First-principles data

Crystal	Space group	System	Theory	Remark	Result	experimental value
Ba2Ni3Ge2	Pmma	-	r2SCAN	-	mean Ba Bader volume 28.3 Å^3; mean Ni Bader volume 15.3 Å^3; mean Ge Bader volume 23.4 Å^3	-
SnCd6S3Se4	R3m	-	PET-OMAD-S (machine-learned potential)	without LO-TO splitting	highest phonon wavenumber at q = 0 (without LO–TO splitting) 237 1/cm	-
Sr2Pd3P3	Immm	-	r2SCAN + spin-orbit coupling	The undoped crystal's own electrons and holes change the coefficient by 10 μV/K or more up to 10²¹ per cm³ at 300 K, up to 10²¹ at 600 K and up to 10²¹ at 900 K, and the second set's often at heavier doping and lower temperature too. Those values, of which some even have their sign reversed, hang on the overlap, and on giving electrons and holes the same relaxation time. r2SCAN can close a real gap	Seebeck coefficient Sb of the undoped material at 900 K -10 μV/K	-
Ca2Y2HfCO2N2	P4/nmm	-	r2SCAN	-	total magnetic moment per atom 0.0 μB per atom	-
FeTiF6	C2	-	r2SCAN+U	-	antiferromagnetic ordering temperature 2.8 K; mean-field estimate of the ordering temperature 4.1 K; Weiss temperature -4.3 K; magnon bandwidth W 0.60 meV; spin-wave velocity vsw (maximum) 0.45 km s⁻¹	-
BaCaSbF7	P2_1/c	-	r2SCAN	-	ΔE_hull 71 meV/atom; cohesive energy 4.78 eV per atom; ρ_calc 4.54 g/cm^3; formation energy with SOC -3.490 eV per atom	-
TiSnO4	I4_1md	Nb(Ti)	r2SCAN with HSE06 band edges	further charges may be stable	relaxation energy E_rel (hole capture, initial charge 0) 0.73 eV; mean phonon energy ħω for hole capture at q = 0 81 meV; S (Huang–Rhys, lower bound) for h⁺ capture at q = 0 9.0; free-to-bound emission peak (radiative hole capture, initial q = 0) 2.36 eV; FWHM at 300 K of the luminescence from hole capture by a centre of charge 0 0.60 eV	-
La4AgAl3	P4/mmm	-	r2SCAN	-	width of the hyperbolic region 0.00 eV; average interband ε₂ between 800 and 2500 nm 36	-
Sc4ZrSb5	Immm	-	r2SCAN+rVV10	-	C11 134 GPa; C12 25.2 GPa; C13 73.7 GPa; C22 187 GPa; C23 25.1 GPa; C33 134 GPa	-
Fe5Co6In	Immm	(001) biaxial strain, ε = -0.8%	PBEsol	-	N(E) within ~0.4 eV of EF 0.830 states/eV per atom; spin polarisation in the vicinity of the Fermi level -58.68 %; highest spin magnetic moment among all atomic sites 2.789 μB; strain energy Es 1.770 meV/atom; mean in-plane stress (negative in compression) -3.171 GPa	-
CoB	Pnma	-	MS2	-	atomic volume 8 Å3/atom	volume 7.86 Å³/atom (diffraction)
Ca2RhPdGa	Imm2	-	PBEsol	-	lowest optical-branch frequency at the BZ center (negative for an imaginary mode) 106.2 1/cm	-
ZnInGaS4	I-4	-	r2SCAN+rVV10	-	shear modulus of elasticity 25 GPa; elastic modulus 64 GPa	-
Hf5C4O	R-3m	-3% uniaxial strain along [11-20]	HSE12	-	N(E) within ~0.2 eV of EF 0.224 states/eV per atom	-
CaY2S4	Pnma	V(Ca)	r2SCAN with HSE06 band edges	further charges may be stable	number of unpaired electrons (q = +2) 0.00; number of unpaired electrons (q = -1) 1; number of unpaired electrons (q = -2) 0.00	-
Ba3Zr2S7	P4_2/mnm	-	HSEsol	-	calculated energy gap 1.5 eV	band gap 1.28 eV (single crystal, 295 K, photoluminescence peak)
NaCa2TiCl8	P2/m	-	r2SCAN+U+rVV10	-	ΔHf -2.3 eV per atom	-
Zr4Al11Si	Pmmm	-	r2SCAN	-	reflectance (λ = 450 nm) 54 %; reflectance (λ = 550 nm) 59 %; reflectance (λ = 633 nm) 59 %; reflectance (λ = 650 nm) 58 %	-
AgAuP2O4	Pm	(1,1) superlattice	HLE17	doubtful	directionally averaged hole effective mass (harmonic mean) 0.406 m_e	-
Zn2InO4	P-1	-	r2SCAN+rVV10	-	ρ_calc 5.73 g/cm^3; energy above the convex hull of competing phases 81 meV/atom; cohesive energy 4.04 eV per atom	-
TiNiIr2	Cmmm	spin-orbit: if heavy	the Boltzmann equation for a metal (r2SCAN, scaled by Ziman's formula, with PBEsol's spin-orbit correction)	-	r2SCAN Ziman electron-phonon resistivity at 77 K, SOC-corrected where applicable 3.38 micro-ohm cm	-
LiCuCO3	Ibca	-	r2SCAN, harmonic	-	lowest zone-centre optical mode frequency calculated with r2SCAN (negative if imaginary) 54 1/cm; largest vibrational wavenumber at the Brillouin-zone centre (r2SCAN, LO shift omitted) 1529 1/cm; r2SCAN frequency of the softest cell-doubling mode (imaginary shown as negative) -85 1/cm; wavenumber of the largest imaginary mode at the r²SCAN level (written as negative, 0 if absent) -85 1/cm; maximum phonon frequency (r2SCAN) 1552 1/cm	-
Ge(TeO3)2	P2_1/c	Te(i)	HSE06	further charges may be stable	(0/-2) level relative to the valence band maximum 4.93 eV; (0/-2) level's depth below the conduction band minimum 0.45 eV	-
CdZn2O3	Imm2	-	r2SCAN	without LO-TO splitting	highest phonon wavenumber at q = 0 (without LO–TO splitting) 543 1/cm	-